Simulation summary

When C9H14O3 [P-1] is calculated with r2SCAN+rVV10, the convex hull distance ΔE_hull is 132 meV/atom, the energy of cohesion is 4.59 eV per atom and the density is 1.27 g/cm³. When monoclinic In2Te3 (indium(III) telluride) [#12] is calculated with r2SCAN+rVV10, the convex hull distance ΔE_hull is 89 meV/atom, the energy of cohesion is 2.89 eV per atom, the density is 5.73 g/cm³ and the formation energy with SOC is -0.328 eV per atom. In experiments on In2Te3 (F-43m), the cohesive energy is 2.72 eV per atom (heats of formation) and the density is 5.8 g/cm³. In experiments on In2Te3 (cubic, F-43m), the formation enthalpy is -191.6 kJ/mol (298 K). When NaBS2O8 [P2/c] is calculated with DFT-r2SCAN, the convex hull distance ΔE_hull is 0.0 meV/atom, the energy of cohesion is 4.76 eV per atom and the density is 2.46 g/cm³. When rhombohedral Sr2GeI6 [#166] is calculated with r2SCAN+rVV10, the convex hull distance ΔE_hull is 37 meV/atom, the energy of cohesion is 3.21 eV per atom, the density is 4.46 g/cm³ and the formation energy with SOC is -1.345 eV per atom. We ran r2SCAN+rVV10 on trigonal CsAgCeBr6 [#163] and found that its convex hull distance ΔE_hull is 62 meV/atom, its energy of cohesion is 3.43 eV per atom and its density is 3.95 g/cm³. When SrLaO2At [P21/m] is calculated with r2SCAN+rVV10, the convex hull distance ΔE_hull is 0.0 meV/atom, the density is 5.89 g/cm³ and the formation energy with SOC is -2.969 eV per atom. We ran r2SCAN+rVV10 on orthorhombic ordered BiOI0.75Cl0.25 [#38] and found that its convex hull distance ΔE_hull is 12 meV/atom, its energy of cohesion is 3.46 eV per atom, its density is 7.75 g/cm³ and its formation energy with SOC is -1.031 eV per atom. When trigonal KAgHfF6 [#149] is calculated with DFT-r2SCAN, the convex hull distance ΔE_hull is 50 meV/atom, the energy of cohesion is 4.92 eV per atom, the density is 4.42 g/cm³ and the formation energy with SOC is -3.210 eV per atom. We ran r2SCAN+U on tetragonal LaCeMo2O8 [#82] and found that its convex hull distance ΔE_hull is 45 meV/atom and its density is 5.90 g/cm³. When C10H12N2O6S2 [P21/c] is calculated with r2SCAN+rVV10, the convex hull distance ΔE_hull is 211 meV/atom, the energy of cohesion is 4.73 eV per atom and the density is 1.84 g/cm³. When tetragonal Ba3VO5 [#140] is calculated with r2SCAN+U, the convex hull distance ΔE_hull is 0.0 meV/atom and the density is 5.74 g/cm³. We ran DFT-r2SCAN on tetragonal perovskite sodium tantalate and found that its convex hull distance ΔE_hull is 8 meV/atom, its energy of cohesion is 6.40 eV per atom, its density is 7.05 g/cm³ and its formation energy with SOC is -2.888 eV per atom. Experimentally, NaTaO3 (Pnma) has a density of 7.127 g/cm³ (single crystal). Experimentally, NaTaO3 (orthorhombic perovskite, Pnma) has a formation enthalpy of -1378 kJ/mol (powder, 298 K, oxide melt solution calorimetry with thermochemical cycle).